Calculated properties

Ca2MgN2 (space group P2_1/c, No. 14) by DFT (r2SCAN) -> Cv(50 K) 11.0 J/(mol K), Cv(100 K) 39.5 J/(mol K), Cv(200 K) 83.0 J/(mol K), Cv(298 K) 102.0 J/(mol K), Cv(600 K) 118.5 J/(mol K), Cv(1000 K) 122.5 J/(mol K)
K2RhF6 (space group P-3m1, No. 164) by DFT (r2SCAN) -> Cv(50 K) 59.4 J/(mol K), Cv(100 K) 116.1 J/(mol K), Cv(200 K) 171.9 J/(mol K), Cv(298 K) 194.4 J/(mol K), Cv(600 K) 216.0 J/(mol K), Cv(1000 K) 221.4 J/(mol K)
Ag2TiTeO6 (space group R3, No. 146) by DFT (r2SCAN) -> Cv(50 K) 51 J/(mol K), Cv(100 K) 94 J/(mol K), Cv(200 K) 158 J/(mol K), Cv(298 K) 194 J/(mol K), Cv(600 K) 232 J/(mol K), Cv(1000 K) 243 J/(mol K)
AgBS2 (space group R3c, No. 161) by DFT (r2SCAN) -> Cv(50 K) 30.0 J/(mol K), Cv(100 K) 48.0 J/(mol K), Cv(200 K) 68.4 J/(mol K), Cv(298 K) 78.8 J/(mol K), Cv(600 K) 92.4 J/(mol K), Cv(1000 K) 96.8 J/(mol K)
SrGa2As2O7 (space group R32) by DFT (r2SCAN) -> Cv(50 K) 59 J/(mol K), Cv(100 K) 119 J/(mol K), Cv(200 K) 188 J/(mol K), Cv(298 K) 229 J/(mol K), Cv(600 K) 276 J/(mol K), Cv(1000 K) 290 J/(mol K)
Sc4TiN5 (space group I4/mmm, No. 139) by DFT (r2SCAN) -> Cv(50 K) 9 J/(mol K), Cv(100 K) 51 J/(mol K), Cv(200 K) 138 J/(mol K), Cv(298 K) 186 J/(mol K), Cv(600 K) 231 J/(mol K), Cv(1000 K) 242 J/(mol K)
GaTe (space group R-3m, No. 166) by r2SCAN+rVV10 -> Cv(50 K) 21.0 J/(mol K), Cv(100 K) 36.0 J/(mol K), Cv(200 K) 45.4 J/(mol K), Cv(298 K) 47.8 J/(mol K), Cv(600 K) 49.4 J/(mol K), Cv(1000 K) 49.6 J/(mol K); vs expt.: GaTe (C2/m): heat capacity 48.96 J/(mol K) (298.15 K, adiabatic calorimetry)
Sr6(BP4O16)(PO4) (space group I-4c2, No. 120) by DFT (r2SCAN) -> Cv(50 K) 122 J/(mol K), Cv(100 K) 269 J/(mol K), Cv(200 K) 432 J/(mol K), Cv(298 K) 534 J/(mol K), Cv(600 K) 691 J/(mol K), Cv(1000 K) 755 J/(mol K)
LaB2O4F (space group Pbca, No. 61) by DFT (r2SCAN) -> Cv(50 K) 24.8 J/(mol K), Cv(100 K) 60.0 J/(mol K), Cv(200 K) 101.6 J/(mol K), Cv(298 K) 126.4 J/(mol K), Cv(600 K) 166.4 J/(mol K), Cv(1000 K) 184.8 J/(mol K)
KLaTe2 (space group R-3m, No. 166) by r2SCAN+rVV10 -> Cv(50 K) 54.8 J/(mol K), Cv(100 K) 84.0 J/(mol K), Cv(200 K) 95.6 J/(mol K), Cv(298 K) 97.6 J/(mol K), Cv(600 K) 99.2 J/(mol K), Cv(1000 K) 99.6 J/(mol K)
Li2MnSnS4 (space group Pc, No. 7) by DFT (r2SCAN) -> Cv(50 K) 44.0 J/(mol K), Cv(100 K) 93.6 J/(mol K), Cv(200 K) 154.4 J/(mol K), Cv(298 K) 176.0 J/(mol K), Cv(600 K) 193.6 J/(mol K), Cv(1000 K) 197.6 J/(mol K)
Ca4SiN4 (space group P2_1/c, No. 14) by DFT (r2SCAN) -> Cv(50 K) 19.8 J/(mol K), Cv(100 K) 67.5 J/(mol K), Cv(200 K) 136.8 J/(mol K), Cv(298 K) 171.9 J/(mol K), Cv(600 K) 207.9 J/(mol K), Cv(1000 K) 218.7 J/(mol K)
AgSnO(PO4) (space group C2/c, No. 15) by DFT (r2SCAN) -> Cv(50 K) 31.2 J/(mol K), Cv(100 K) 67.2 J/(mol K), Cv(200 K) 113.6 J/(mol K), Cv(298 K) 140.8 J/(mol K), Cv(600 K) 177.6 J/(mol K), Cv(1000 K) 190.4 J/(mol K)
BaSrAuAs (space group F-43m, No. 216) by r2SCAN+rVV10 -> Cv(50 K) 62.4 J/(mol K), Cv(100 K) 87.2 J/(mol K), Cv(200 K) 96.4 J/(mol K), Cv(298 K) 98.0 J/(mol K), Cv(600 K) 99.2 J/(mol K), Cv(1000 K) 99.6 J/(mol K)
Mg2Ga2SeS4 (space group P-3m1, No. 164) by r2SCAN+rVV10 -> Cv(50 K) 45.0 J/(mol K), Cv(100 K) 110.7 J/(mol K), Cv(200 K) 178.2 J/(mol K), Cv(298 K) 201.6 J/(mol K), Cv(600 K) 218.7 J/(mol K), Cv(1000 K) 222.3 J/(mol K)
MgSnN2 (space group I-42d, No. 122) by DFT (r2SCAN) -> Cv(50 K) 9.2 J/(mol K), Cv(100 K) 26.4 J/(mol K), Cv(200 K) 54.8 J/(mol K), Cv(298 K) 72.8 J/(mol K), Cv(600 K) 91.2 J/(mol K), Cv(1000 K) 96.4 J/(mol K)
K2TeS3 (space group P21/c) by r2SCAN+rVV10 -> Cv(50 K) 56.4 J/(mol K), Cv(100 K) 99.6 J/(mol K), Cv(200 K) 130.8 J/(mol K), Cv(298 K) 140.4 J/(mol K), Cv(600 K) 147.0 J/(mol K), Cv(1000 K) 148.8 J/(mol K)
Ta3P6TeO24 (space group R3, No. 146) by DFT (r2SCAN) -> Cv(50 K) 109 J/(mol K), Cv(100 K) 245 J/(mol K), Cv(200 K) 439 J/(mol K), Cv(298 K) 558 J/(mol K), Cv(600 K) 734 J/(mol K), Cv(1000 K) 802 J/(mol K)
Ag3Hg2In3Te8 (space group P-4, No. 81) by r2SCAN+rVV10 -> Cv(50 K) 221 J/(mol K), Cv(100 K) 330 J/(mol K), Cv(200 K) 379 J/(mol K), Cv(298 K) 390 J/(mol K), Cv(600 K) 397 J/(mol K), Cv(1000 K) 398 J/(mol K)
MgHgSe2 (space group P1) by r2SCAN+rVV10 -> Cv(50 K) 42.4 J/(mol K), Cv(100 K) 69.6 J/(mol K), Cv(200 K) 89.2 J/(mol K), Cv(298 K) 94.8 J/(mol K), Cv(600 K) 98.4 J/(mol K), Cv(1000 K) 99.2 J/(mol K)
LaBiAl2O6 (space group Imm2, No. 44) by DFT (r2SCAN) -> Cv(50 K) 31 J/(mol K), Cv(100 K) 73 J/(mol K), Cv(200 K) 147 J/(mol K), Cv(298 K) 188 J/(mol K), Cv(600 K) 231 J/(mol K), Cv(1000 K) 242 J/(mol K)
wurtzite ZnO (space group P63mc) by DFT (r2SCAN) -> Cv(50 K) 8.0 J/(mol K), Cv(100 K) 18.0 J/(mol K), Cv(200 K) 32.4 J/(mol K), Cv(298 K) 39.8 J/(mol K), Cv(600 K) 47.0 J/(mol K), Cv(1000 K) 48.8 J/(mol K); vs expt.: heat capacity 40.25 J/(mol K) (zincite, 298 K)
HoWB4 (space group Pbam, No. 55) by DFT (r2SCAN) -> Cv(50 K) 13.2 J/(mol K), Cv(100 K) 36.0 J/(mol K), Cv(200 K) 70.8 J/(mol K), Cv(298 K) 97.8 J/(mol K), Cv(600 K) 132.0 J/(mol K), Cv(1000 K) 142.8 J/(mol K)
SrNi2Si (space group Pmmn, No. 59) by DFT (r2SCAN) -> Cv(50 K) 25.2 J/(mol K), Cv(100 K) 56.8 J/(mol K), Cv(200 K) 83.2 J/(mol K), Cv(298 K) 91.2 J/(mol K), Cv(600 K) 97.6 J/(mol K), Cv(1000 K) 98.8 J/(mol K)
Sc(NH3)Br3 (space group P-1, No. 2) by r2SCAN+rVV10 -> Cv(50 K) 55.2 J/(mol K), Cv(100 K) 93.6 J/(mol K), Cv(200 K) 122.4 J/(mol K), Cv(298 K) 135.2 J/(mol K), Cv(600 K) 155.2 J/(mol K), Cv(1000 K) 169.6 J/(mol K)
L12 TiPd3 (space group Pm-3m) by DFT (r2SCAN) -> Cv(50 K) 27.6 J/(mol K), Cv(100 K) 66.4 J/(mol K), Cv(200 K) 89.2 J/(mol K), Cv(298 K) 94.8 J/(mol K), Cv(600 K) 98.4 J/(mol K), Cv(1000 K) 99.2 J/(mol K)
LiP (space group P2_1/c, No. 14) by DFT (r2SCAN) -> Cv(50 K) 5.8 J/(mol K), Cv(100 K) 19.6 J/(mol K), Cv(200 K) 36.6 J/(mol K), Cv(298 K) 43.0 J/(mol K), Cv(600 K) 48.0 J/(mol K), Cv(1000 K) 49.2 J/(mol K)
CeB2O4Cl (space group P-1, No. 2) by r2SCAN+U -> Cv(50 K) 26.4 J/(mol K), Cv(100 K) 64.0 J/(mol K), Cv(200 K) 104.0 J/(mol K), Cv(298 K) 128.0 J/(mol K), Cv(600 K) 167.2 J/(mol K), Cv(1000 K) 185.6 J/(mol K)
Ba3ZnTiWO9 (space group P6_3mc, No. 186) by DFT (r2SCAN) -> Cv(50 K) 74 J/(mol K), Cv(100 K) 158 J/(mol K), Cv(200 K) 253 J/(mol K), Cv(298 K) 303 J/(mol K), Cv(600 K) 351 J/(mol K), Cv(1000 K) 366 J/(mol K)
Pr3Al4Si6 (space group P-3m1, No. 164) by DFT (r2SCAN) -> Cv(50 K) 61 J/(mol K), Cv(100 K) 155 J/(mol K), Cv(200 K) 254 J/(mol K), Cv(298 K) 289 J/(mol K), Cv(600 K) 315 J/(mol K), Cv(1000 K) 321 J/(mol K)
SrMn(SO4)2 (space group R-3) by r2SCAN+U -> Cv(50 K) 44 J/(mol K), Cv(100 K) 102 J/(mol K), Cv(200 K) 162 J/(mol K), Cv(298 K) 199 J/(mol K), Cv(600 K) 258 J/(mol K), Cv(1000 K) 282 J/(mol K)
ZnAlAsSe (space group R3m, No. 160) by DFT (r2SCAN) -> Cv(50 K) 26.4 J/(mol K), Cv(100 K) 56.0 J/(mol K), Cv(200 K) 82.4 J/(mol K), Cv(298 K) 91.2 J/(mol K), Cv(600 K) 97.6 J/(mol K), Cv(1000 K) 98.8 J/(mol K)